Computed values

Crystal, Space group, System, lab value, Theory, Result
Li2In2SiS6, Cc, holes, -, r2SCAN + SOC, Seebeck coefficient at 600 K (doping 1e+18 per cm³) 701 μV/K; Seebeck coefficient at 600 K (doping 1e+19 per cm³) 503 μV/K; Seebeck coefficient at 600 K (doping 1e+20 per cm³) 308 μV/K; Seebeck coefficient at 600 K (doping 1e+21 per cm³) 129 μV/K
aluminum (Al), "Pm3̄n, #223", -, Al (Fm-3m): volume = 16.60 Å³/atom (diffraction), PET-MAD-S 1.6 (machine-learned potential), volume 16.3 Å³ per atom